According to r²SCAN, Zr3MoN6 (Ia-3) has a formation energy of -1.31 eV/atom.

At the r2SCAN+rVV10 level, C18H20Cl6N2O2Pt (P-1) shows a field gradient Vzz (N) of 2.45 ×10²¹ V/m², a field gradient's asymmetry (N) of 0.21, a quadrupole coupling size (N) of 1.21 MHz, a highest NQR line (N) of 0.975 MHz, a field gradient Vzz (O) of -14.0 ×10²¹ V/m² and a field gradient's asymmetry (O) of 0.83.

According to r²SCAN, CaAg2Al2 (I4/mmm) has an interband ε2 (3 eV) of 7.5 and an interband ε2 (5 eV) of 3.9.

At the rVV10 level, L12 Ni3Si shows a bulk modulus of 211 GPa.

At the r2SCAN+rVV10 shifted to the HSE06 gap level, Tl3PrY2Se6 (C2/m) (remark: 4f levels left out) shows a theoretical onset above band gap of 1.03 eV, an onset of direct absorption at 10 per μm of 3.45 eV, a direct absorption at 589 nm of 0.00 per μm and an efficiency of an ideal solar cell 0.5 μm thick by direct absorption of 4.8 %.

At the r²SCAN level, La2Cu6P3 (P-62m) shows a permittivity at 633 nm (ε1) of 6.9 and a permittivity at 633 nm (ε2) of 14.

At the r²SCAN level, Ba2WCuO6 (I4/mmm) ((001)-plane biaxial strain: +1%) shows a strain normal to the (001) plane of -1.293 %.

According to HSE06, Sr2VMoO6 (Pmmm) has a theoretical band gap of 0.63 eV.

At the r²SCAN level, MgGaF5 (P2_12_12_1) shows an isochoric specific heat at 298 K of 0.747 J/(g K).

According to r²SCAN, LiSb3O8 (C2/c) has a volume of 11.2 Å³/atom. Experimentally, LiSb3O8 (P21/c) has a volume of 11.20 Å³/atom (diffraction).

At the HSE06 + SOC level, free carriers (electrons) in Ca3InAs2N (Immm) shows a Seebeck coefficient at 600 K (doping 1e+18 per cm³) of -94 μV/K, a Seebeck coefficient at 600 K (doping 1e+19 per cm³) of -114 μV/K and a Seebeck coefficient at 600 K (doping 1e+20 per cm³) of -91 μV/K.

At the r²SCAN level, Cu4Zn2Sn2Se7S (P1) (pressure: 1.5 GPa) (remark: without LO-TO splitting) shows a highest zone-center phonon of 317 cm-1.

According to r2SCAN+rVV10, melt-quenched amorphous B55C28N17 (2.530 g/cc) (remark: a learned potential made the glass) has a harmonic heat capacity (100 K) of 0.131 J/(g K), a harmonic heat capacity (150 K) of 0.309 J/(g K), a harmonic heat capacity (200 K) of 0.515 J/(g K), a harmonic heat capacity (250 K) of 0.721 J/(g K), a harmonic heat capacity (300 K) of 0.912 J/(g K) and a harmonic heat capacity (400 K) of 1.22 J/(g K).

At the r2SCAN+rVV10 level, CsSb2Se4 (P-1) shows a bulk modulus of 22 GPa.

At the LDA level, rock salt GaP (Fm-3m) shows a density of states within about 0.2 eV of the Fermi level of 0.529 states/eV per atom and a mean Fermi velocity of 8.418 10⁵ m/s.

At the r²SCAN level, FeAsTe (P21/c) shows a static dielectric constant of 30.7.

At the PBEsol+DMFT at 600 K with a fixed double counting, paramagnetic level, LaYCo2Ni6B2 (P6/mmm) (double counting: fixed, kelvin: 600) shows a paramagnet's gap by DMFT of 0.0 eV, a mass enhancement by DMFT of 2.40, an electronic heat capacity coefficient γ by DMFT, per formula unit of 69.3 mJ/(mol K²), a paramagnet's largest lasting local moment along one axis by DMFT of 0.90 μB and a largest instantaneous local moment along one axis by DMFT of 1.62 μB.

According to HSE06, Na4Sc3CrO8 (R-3m) has a sizes of the largest moments within atomic spheres (Cr) of 2.53 μB.

According to r2SCAN+rVV10 shifted to the HSE06 gap, Cs3AcSb2O6 (P-3m1) has a refractive index at long wavelengths of 1.88, an electronic permittivity of 3.53, a refractive index at 589 nm of 1.93, a birefringence at long wavelengths of 0.060, a birefringence at 589 nm of 0.075 and a Abbe number of 22.

At the r²SCAN level, Ca2MoN3 (P-1) shows a mean Bader basin volume (Ca) of 12.9 Å³, a mean Bader basin volume (Mo) of 12.8 Å³ and a mean Bader basin volume (N) of 17.3 Å³.

According to HSE06, Li2ScInCl6 (R-3) has a theoretical band gap of 3.93 eV.

According to r²SCAN, CaYSi4 (I-4m2) has a plasma frequency of 4.58 eV, a rms Fermi velocity of 7.01 ×10⁵ m/s, a resistivity times mean free path of 18.3 ×10⁻¹⁶ Ω m², a lowest plasma frequency of 2.98 eV, a highest plasma frequency of 5.20 eV and a resistivity times mean free path along best axis of 15.5 ×10⁻¹⁶ Ω m².

According to HSE06, N substituting for O paired with Si substituting for Hf in m-HfO2 (remark: N_O–Si_Hf(+5) can rearrange into a lower defect) has a binding energy (positive if they attract) (N_O(+4) + Si_Hf(+1) → N_O–Si_Hf(+5)) of 2.00 eV.

According to r2SCAN+U, VSF3 (P2_1/c) has a field gradient Vzz (V) of -6.33 ×10²¹ V/m², a field gradient's asymmetry (V) of 0.87, a quadrupole coupling size (V) of 7.96 MHz, a highest NQR line (V) of 1.57 MHz, a field gradient Vzz (S) of -25.4 ×10²¹ V/m² and a field gradient's asymmetry (S) of 0.30.